defect chalcopyrite cadmium gallium telluride in I-4
functional: r²SCAN and r²SCAN+rVV10
refractive index for light polarized perpendicular to the c axis: 2.940
index of refraction for c-polarized light: 2.966
expt.: refractive index = 3 (spectroscopic ellipsometry)